compound, source, unit cell volume
"MnAl2O4 (partly inverse spinel, Fd-3m, 56 atoms per cell, inversion parameter 0.15)", measured, "559.9 Å³, or 10.00 Å³ per atom"
"MgAlB4 (P6/mmm, Z = 1, 16 K, synchrotron X-ray powder diffraction)", measured, "53.88 Å³, or 8.98 Å³ per atom"
"N2H14CuC6O5 (C2/c, 112 atoms per cell, 193 K, diffraction)", measured, "959.1 Å³, or 8.56 Å³ per atom"
"MgSc2S4 (spinel, Fd-3m, Z = 8)", measured, "1201 Å³, or 21.45 Å³ per atom"
"CsSe4 (Pbcm, 80 atoms per cell, diffraction)", measured, "2645 Å³, or 33.06 Å³ per atom"
"ScAlO3 (Pnma, 20 atoms per cell, 293 K, diffraction)", measured, "185.9 Å³, or 9.30 Å³ per atom"
"NiAl (Pm-3m, Z = 1, polycrystal, X-ray diffraction)", measured, "23.77 Å³, or 11.88 Å³ per atom"
"Yb2C3 (Pu2C3 type, I-43d, 40 atoms per cell, prepared at 70 kbar, 1300 C, X-ray diffraction)", measured, "526 Å³, or 13.15 Å³ per atom"
"Ba2TiSi2O8 (fresnoite, P4bm, Z = 2, ceramic, 298 K, Rietveld powder XRD)", measured, "380.9 Å³, or 14.65 Å³ per atom"
"UGa3 (Cu3Au type, Pm-3m, 4 atoms per cell)", measured, "76.63 Å³, or 19.16 Å³ per atom"
"UBi (B1 (rock salt), Fm-3m, Z = 4)", measured, "256.8 Å³, or 32.10 Å³ per atom"
"NaSbF4 (P21/c, Z = 4, diffraction)", measured, "381.4 Å³, or 15.89 Å³ per atom"
"Li2S (fluorite, Fm-3m, Z = 4)", measured, "185.2 Å³, or 15.43 Å³ per atom"
"K12Sn4Au21 (Pmmn, Z = 2, 293 K, diffraction)", measured, "1901 Å³, or 25.69 Å³ per atom"
"Cu2OSeO3 (P213, Z = 8, approximate)", measured, "705 Å³, or 12.59 Å³ per atom"
"Mn2O3 (cubic bixbyite, Ia-3, Z = 16, 482 K)", measured, "837.5 Å³, or 10.47 Å³ per atom"
"Ta3P (P42/n, 32 atoms per cell, powder X-ray diffraction)", measured, "517.3 Å³, or 16.16 Å³ per atom"
"TaN (P-6m2, Z = 1, single crystal, single-crystal XRD)", measured, "21.63 Å³, or 10.82 Å³ per atom"
"Na4Al3Si3ClO12 (P-43n, 46 atoms per cell, diffraction)", measured, "701.3 Å³, or 15.25 Å³ per atom"
"KNiF3 (perovskite, Pm-3m, Z = 1)", measured, "64.48 Å³, or 12.90 Å³ per atom"
"K3Zn2F7 (Sr3Ti2O7 type, I4/mmm, 24 atoms per cell)", measured, "350.3 Å³, or 14.60 Å³ per atom"
"BaGe4O9 (P3, Z = 3, diffraction)", measured, "553.3 Å³, or 13.17 Å³ per atom"
"Gd6Mg23C (Fm-3m, Z = 4, 298 K, diffraction)", measured, "2936 Å³, or 24.47 Å³ per atom"
"PrAgSb2 (P4/nmm, Z = 2, polycrystal, quoted from Sologub et al.)", measured, "201.8 Å³, or 25.23 Å³ per atom"